Computed values

Formula  Symmetry  System  lab value  Theory  Calculated band gap [eV]
CdZn$_{2}$Be$_{2}$S$_{5}$  C2  -  -  r²SCAN  3.30
Cs2Pt3Se4  Fmmm  -  -  HSEsol  2.19
RbAgMgS$_{2}$  Cmme  -  -  HSE  3.19
tetragonal Ag4USe5  I4/m  -  -  r²SCAN  0.00
Cs$_{3}$VCl$_{7}$  P4/mbm  -  -  HSE  1.95
ordered Zr$_{0.5}$Ti$_{0.5}$O$_{2}$  I4$_{1}$md  -  Zr0.5Ti0.5O2 (alloy, Pbcn): band gap 3.65 eV (diffuse reflectance at room temperature)  HSE  3.91
Pd$_{3}$Ag$_{3}$Au$_{2}$  Pmmm  -  -  r²SCAN  0.00
Ti2Pt4Cu3  C2/m  -  -  r²SCAN  0.00
Pt$_{3}$Se$_{2}$S$_{4}$  P3m1  start: r²SCAN  -  GW (G0W0@r2SCAN)  0.79
Mg$_{3}$MoP$_{4}$  Pmn2$_{1}$  ε = +1% along [100], all other strain components zero  -  r²SCAN  0.87
Ba$_{2}$ZnAs$_{2}$  Cmc2$_{1}$  -  -  HSE  0.70
SrTaO2N  Pmn21  -  SrTaO2N (I4/mcm): optical gap 2.1 eV (powder, diffuse reflectance onset)  HSE  2.16
BiSeI  Pnma  -  band gap 1.32 eV (SbSI type)  r2SCAN0  3.12
K$_{3}$SeF  Pm$\bar{3}$m  -  -  HSE  3.39
Ca$_{4}$Mg$_{4}$Ru$_{3}$H$_{22}$  P$\bar{4}$3m  -  -  r²SCAN  2.84
YAl$_{3}$N$_{4}$  Cm  -  -  GW (G0W0@r2SCAN)  4.10